Simulation summary

Compound, Symmetry, System, experimental value, Method, Remark, Result
cubic MgTiNi4, F-43m, -, -, SevenNet-l3i5 (machine-learned potential), -, isotropic shear modulus μ (Hill approximation) 62.74 GPa; polycrystalline Young's modulus (Hill) 168.7 GPa; single-crystal elastic constant C11 240.7 GPa; single-crystal elastic constant C12 150.4 GPa; single-crystal elastic constant C44 78.18 GPa; Poisson's ratio (Voigt–Reuss–Hill average) 0.344
cubic ZrIrCuIn, F-43m, -, -, r²SCAN, -, N(E_F) including spin-orbit coupling 0.67 per eV per atom
monoclinic Pb4SnSTe4, Cm, "Sb on the Te site (Sb_{Te}) (site 4 of 4), 1 in 12", -, optB86b-vdW, doubtful: it includes the strain energy of another functional's geometry, substitution energy E_sub 1.24 eV
orthorhombic BSeCl, Amm2, -, -, HSE06+BSE, -, ground-state direct-exciton binding energy 1.003 eV; lowest bright exciton energy 1.918 eV
triclinic Ca2MnSbO6, P-1, -, -, r2SCAN+U, -, formation energy per atom -2.54 eV/atom
V6Mo5Si, Immm, -, -, r²SCAN, -, width of the energy range where the principal components of Re ε differ in sign 0.00 eV; ⟨ε_2^inter⟩ (800–2500 nm) 66
Al5As2P3, R3m, -, -, GGA-PBEsol, -, wavenumber of the lowest-lying optical phonon at the Brillouin zone centre (negative if imaginary) 58.06 cm-1
tetragonal CaCdSe2, P4/mmm, -, -, HSE, doubtful, calculated VBM–CBM gap 0.35 eV
monoclinic Y6PtSe2S3, C2/m, -, -, r²SCAN, -, rigidity modulus 46.2 GPa; modulus of elasticity 117 GPa; Poisson's ratio σ 0.27; calculated density 5.97 g/cc; B 83.2 GPa; universal anisotropy index A^U 1.0
Ti3AlC2(0001) [P63/mmc]/ScAlN2(010) [Pmc21] [wurtzite (10-10)], -, -, -, r2SCAN+rVV10, this method failed a lab check: work of separation, work of interfacial separation 2.32 J/m2
Nb6IrPd, I4/mmm, -, -, PET-OMat-S (machine-learned potential), -, isotropic shear modulus μ (Hill approximation) 48.15 GPa; polycrystalline Young's modulus (Hill) 133.2 GPa; single-crystal elastic constant C11 271.8 GPa; single-crystal elastic constant C12 158.8 GPa; single-crystal elastic constant C13 148.4 GPa; single-crystal elastic constant C33 257.9 GPa
tetragonal HfGeSe, P4/nmm, positive charge carriers (holes), -, HSE06 with spin–orbit coupling, -, thermoelectric power (TEP) at 300 K with doping of 1e+18 per cubic centimetre 14 uV/K; thermoelectric power (TEP) at 300 K with doping of 1e+19 per cubic centimetre 17 uV/K; thermoelectric power (TEP) at 300 K with doping of 1e+20 per cubic centimetre 43 uV/K; thermoelectric power (TEP) at 300 K with doping of 1e+21 per cubic centimetre 38 uV/K
rhombohedral Ba2N, R-3m, "(0001) surface, Ba-terminated, with N beneath", -, r2SCAN+rVV10, -, workfunction 3.18 eV
Sc4Ti2Ge3C3, C2/c, -, -, r²SCAN, -, mean Bader charge on scandium atoms 1.65 e; mean Bader charge on titanium atoms 1.59 e; mean Bader charge on germanium atoms -1.14 e; mean Bader charge on carbon atoms -2.12 e
tetragonal TaW8, I4/mmm, (211) surface, -, r2SCAN+rVV10, -, surface energy σ 4.18 J/m2
orthorhombic GdNi(SO4)(OH)3, Pnma, -, -, r2SCAN+U, -, Curie–Weiss temperature -5.1 K
Si2CN4(100) [Aea2]/TiAl(101) [P4/mmm], -, -, -, r2SCAN+rVV10, this method missed its lab check, total (electronic + ionic) dielectric constant of the film's bulk phase along the interface normal 5.17; bulk ε_∞ of the film material along the surface normal 2.85
BaCa2Si6, Immm, -, -, r²SCAN, -, compression modulus 57 GPa
hexagonal LaYPd4Ge2, P-6m2, -, -, r²SCAN, -, real dielectric function ε_1(633 nm) -0.43; Im(ε) at 633 nm 7.1
hexagonal TiCo3B2, P6/mmm, -, -, r²SCAN, -, compression modulus 261 GPa
orthorhombic AgCrHfS4, Imma, "(101) surface, terminated by a half layer of Cr, with Ag beneath", -, r²SCAN, -, empty surface state depth below E_C 0.83 eV; mean of the two principal surface stresses (tension positive) -0.4 N/m
MgTe, F-43m, -, band gap 3.67 eV (2 K), DFT-LDA, -, calculated VBM–CBM gap 2.18 eV
trigonal IrPt5Ni3, P31m, -, -, PBEsol+DMFT, -, maximum long-time d-shell magnetic moment in the paramagnetic phase 0.404 Bohr magnetons; largest instantaneous d-shell moment m_inst 1.061 Bohr magnetons; quasiparticle mass enhancement 1/Z 1.543
LaRhGeSi, P21/m, -, -, r²SCAN, -, atomic volume 19.8 Å^3/atom